Experimental results

In the laboratory, InSb (F-43m, Z = 4, diffraction) shows a conventional cell volume of 272.9 Å³.
In the laboratory, Ho3CrB7 (Cmcm, Z = 4, diffraction) shows a conventional cell volume of 500.3 Å³.
In the laboratory, YNi9In2 (superstructure to Ce(Mn0.55Ni0.45)11 type, P4/mbm, 24 atoms per cell) shows a conventional cell volume of 325.8 Å³.
In the laboratory, Lu2Ga3Co (P63/mmc, 24 atoms per cell, diffraction) shows a conventional cell volume of 443 Å³.
In the laboratory, Sb2S3 (Pnma, Z = 4, diffraction) shows a conventional cell volume of 488.2 Å³.
According to lab measurements, Th (fcc, Fm-3m, 4 atoms per cell) has a conventional cell volume of 131.1 Å³.
According to lab measurements, Lu (hcp, P63/mmc, 2 atoms per cell, 298 K) has a conventional cell volume of 59.22 Å³.
According to lab measurements, C6H7N2S (P-1, 32 atoms per cell, 293 K, diffraction) has a conventional cell volume of 341 Å³.
In the laboratory, Ti4Fe2O (Fd-3m, Z = 16, diffraction) shows a conventional cell volume of 1436 Å³.
In the laboratory, Ta3P (P42/n, Z = 8, powder X-ray diffraction) shows a conventional cell volume of 517.3 Å³.
According to lab measurements, PdTe2 (CdI2 type, P-3m1, 3 atoms per cell, 300 K, powder XRD refinement) has a conventional cell volume of 72.42 Å³.
In the laboratory, SnS2 (trigonal, P-3m1, 3 atoms per cell) shows a conventional cell volume of 67.36 Å³.
In the laboratory, CoV2O4 (spinel, Fd-3m, Z = 8) shows a conventional cell volume of 591.9 Å³.
According to lab measurements, C4H8O5N2 (Pnma, 76 atoms per cell, 220 K, diffraction) has a conventional cell volume of 699 Å³.
In the laboratory, PrPt2 (Fd-3m, 24 atoms per cell) shows a conventional cell volume of 458.1 Å³.
According to lab measurements, Li2HfTeO6 (R3, hexagonal axes, Z = 3, powder XRD) has a conventional cell volume of 318.3 Å³.
According to lab measurements, UFeS3 (Cmcm, Z = 4, 100 K, diffraction) has a conventional cell volume of 381.2 Å³.
In the laboratory, CdIn2S4 (spinel, Fd-3m, 56 atoms per cell) shows a conventional cell volume of 1281 Å³.
According to lab measurements, Ir2P (cubic, Fm-3m, 12 atoms per cell) has a conventional cell volume of 170 Å³.
In the laboratory, HoB6O9(OH)3 (R3c, hexagonal axes, Z = 6) shows a conventional cell volume of 1255 Å³.
According to lab measurements, Na2CaC2O6 (Pbca, Z = 8, 296 K, diffraction) has a conventional cell volume of 1074 Å³.
According to lab measurements, LaN (B1, Fm-3m, 8 atoms per cell) has a conventional cell volume of 149.3 Å³.
According to lab measurements, Na4Hf2Ge3O12 (R-3c, hexagonal axes, Z = 6, diffraction) has a conventional cell volume of 1643 Å³.
According to lab measurements, NaAl11O17 (diaoyudaoite, P63/mmc, 58 atoms per cell, single crystal) has a conventional cell volume of 614.9 Å³.